DFT results

We ran DFT (r2SCAN) on Zr2PdSb3 (P-4m2) and found that its heat of formation is -0.7 eV per atom.
We ran r2SCAN shifted to the HSE06 gap on Ti2ON2 (P1, triclinic) and found that its long-wavelength refractive index is 3.01, its high-frequency dielectric constant is 9.04, its n(589 nm) is 3.34, its long-wavelength Δn is 0.086, its birefringence value (Δn) at λ = 589 nm is 0.140 and its photon energy hν at the 1 per micron onset of direct absorption is 2.47 eV.
When Hf vacancy in HfSnS3 (Pnma) is calculated with r2SCAN+rVV10 with HSE06 band edges (remark: further charges may be stable), the ZPL energy for electron capture by the 0 charge state is 0.84 eV and the relaxation energy E_rel (electron capture, initial charge 0) is 1.22 eV.
When the 193Ir Mössbauer spectrum of CoIr2Al3 (P4/mmm, tetragonal) is calculated with DFT (r2SCAN), the Ir Mössbauer isomer shift with respect to iridium metal is -0.35 mm/s.
In experiments on Tl2TeI6 (P21/c), the optical gap is 1.47 eV (optical). When Tl2TeI6 (P21/c, monoclinic) is calculated with hybrid DFT (HSE06), the calculated band gap Eg is 2.1 eV.
When TiV2O7 (Pa-3) is calculated with DFT (r2SCAN), the EFG Vzz (Ti) is 0.00 ×10²¹ V/m², the EFG Vzz (V) is 2.22 ×10²¹ V/m², the EFG asymmetry parameter η at the V site is 0.00, the magnitude of the V quadrupole coupling constant is 2.79 MHz and the frequency of the uppermost V NQR line is 0.597 MHz.
When C14H9CuNO5 (P21, monoclinic) is calculated with r2SCAN+rVV10, the effective electron mass in the b direction is 13 mₑ.
When CsNa6Au2 (P4/mmm, tetragonal) is calculated with r2SCAN+rVV10, the theoretical density is 3.76 g/cm3, the energy relative to competing phases is 35 meV per atom, the cohesive energy of the solid is 1.81 eV per atom and the DOS at the Fermi level is 0.32 per eV per atom.
When Ta2WTi (Fm-3m, cubic) is calculated with MS2, the average volume per atom is 17 A^3/atom.
When LaFe8Sc15S32 (R-3m) is calculated with DFT (r2SCAN), the theoretical density is 3.23 g/cm3, the energy relative to competing phases is 49 meV per atom and the cohesive energy of the solid is 5.20 eV per atom.
We ran hybrid DFT (HSE06) on SrCuRuGe2 (I-4m2, tetragonal) and found that its heat of formation is -0.4 eV per atom.
When Cu12MgAl3S16 (I-43m, cubic) is calculated with DFT (r2SCAN), the minimum plasma energy over polarizations is 2.77 eV, the intermediate-to-maximum principal plasma frequency ratio is 1, the α_sol (flat surface) is 48 %, the T_vis (daylight, 200 nm thick film) is 8 %, the plasmonic quality factor −ε1/ε2 at 555 nm is 0.00 and the reflectance at 555 nm is 5 %.
When WC-type niobium mononitride is calculated with DFT (r2SCAN), the net magnetization is 0.0 μB/atom.
We ran DFT (r2SCAN) on Pb3CdSeTe3 (010) (Cm, monoclinic) (t_film = 11.0 Å) and found that its E_surf is 0.4 J m-2.
We ran AMSET without the carriers' screening of phonons (r2SCAN's bands fitted to HSE06's, with spin-orbit coupling) on ruthenium tetraphosphide (RuP4) (P21/c, monoclinic) (temperature: 600, bands: hse06, carriers: holes, doping: 19) and found that its thermoelectric power from AMSET for 10¹⁹ holes/cm³ at 600 K is 315 μV/K, its maximum p-type power factor at 600 K from AMSET is 23.9 μW/(cm K²), its peak thermoelectric power factor (PF) for holes along the most favorable axis calculated with AMSET at 600 K is 46.6 μW/(cm K²), its p-type power factor anisotropy at 600 K (AMSET, best-axis peak over worst-axis value at the same doping) is 4.5 and its figure of merit zT at 600 K and optimal hole doping, using an assumed value of κl is 0.73.
When CrIr2Zn2 (I4/mmm) is calculated with DFT (r2SCAN), the reflectance at 450 nm is 58 %, the reflectance at 550 nm is 60 %, the reflectance at 633 nm is 61 % and the reflectance at 650 nm is 60 %.